Calculated properties

At the r²SCAN+rVV10 with HSE06 band edges level, P4/mmm BaNb7O9(001) on Pnnm RuAs2(101) (remark: this method failed a lab check: a barrier's change between two metals on one substrate) shows an n-type Schottky barrier of 0.33 eV and a p-type Schottky barrier of 0.67 eV.

According to r2SCAN, CoCuTiW (space group No. 6) has a net magnetization of 0.18 μ_B/atom.

At the r²SCAN+U+rVV10 level, CaCl6Fe2 (space group No. 12) shows a hole density-of-states effective mass of 5.9 m_e, an effective density of states in the valence band at 300 K of 3.6e+20 cm⁻³ and an energy offset ΔE to the next same-spin valence band of 0.14 eV.

According to r2SCAN, AlNi6Sc12 (space group No. 204) has a μ_Sc of 0.06 μB and a μ_Ni of 0.06 μB.

According to HSE06+D3(BJ), Cu2Te (space group Cmcm) (+2% biaxial strain in the (010) plane, other dimensions held) has a density of states N(E) averaged over approximately E_F ± 0.2 eV of 0.299 states/eV per atom.

According to r2SCAN, Fe4NiPt (space group No. 47) has an electric field gradient V_zz at Ni of 5.72 ×10²¹ V/m², an asymmetry parameter of the electric field gradient at Ni of 0.83, a size of the Ni NMR quadrupolar coupling C_Q of 22.4 MHz and a highest NQR transition frequency for Ni of 12.4 MHz.

According to r2SCAN, a neutral V-on-Ta antisite in TaVMn (space group Imma) (36-atom cell, from the pure elements) (remark: doubtful) has an E_form of -0.81 eV.

According to PBEsol, the (11-20) surface of CoPd (space group P-6m2) (4.0 Å film) has a work function φ of 4.76 eV.

According to r²SCAN+U shifted to the HSE06 gap, Ba3Fe2O8Ti (space group No. 40) has a long-wavelength index of refraction of 2.14, an electronic contribution to the dielectric constant of 4.56, an index of refraction at 589 nm of 2.22, a Δn (long-wavelength limit) of 0.026, a refractive-index anisotropy at 589 nm of 0.034 and a ν_d of 16.

At the r2SCAN level, the 119Sn Mössbauer spectrum of Al5Ba2Ca3Sn (space group No. 187) shows a δ(Sn) relative to CaSnO3 or SnO2 of 1.88 mm/s, a quadrupole splitting (QS) at the Sn site of -0.76 mm/s, an electric field gradient V_zz at Sn of 9.15 ×10²¹ V/m² and an asymmetry parameter of the electric field gradient at Sn of 0.00.

At the r2SCAN level, Ir2Y (space group No. 194) shows a calculated SOC-corrected band gap of 0.00 eV. In the lab, Ir2Y (Fd-3m) shows a band gap of 0 eV (a metal, no gap).

At the r2SCAN level, BaBi2Mo4O16 (space group No. 15) shows an electron effective mass of 2.90 m_e.

According to r2SCAN, AgCuLaZn3 (space group No. 187) has a real part of the dielectric function at 633 nm of -5.6 and an imaginary part of the dielectric constant at a wavelength of 633 nm of 15.

According to r2SCAN, BaLa2O4 (space group No. 63) (+1.5% [100] uniaxial strain) has a volume per atom of 18.5 Å³/atom.

At the CAM-B3LYP level, rock-salt IK (after r2SCAN+rVV10 structural relaxation) shows a calculated band gap E_g of 7.73 eV. Experimentally, it has a band gap of 6.2 eV (rocksalt).

According to r2SCAN, AlAuCaGa (space group No. 38) has an Au 5d orbital occupancy per atom of 9.6, a centroid of the occupied Au 5d PDOS (E_F = 0) of -5.46 eV, a Ga 4s orbital occupancy per atom of 1.3, a centroid of the occupied Ga 4s PDOS (E_F = 0) of -6.35 eV, a Ga 4p orbital occupancy per atom of 2.6 and a centroid of the occupied Ga 4p PDOS (E_F = 0) of -2.84 eV.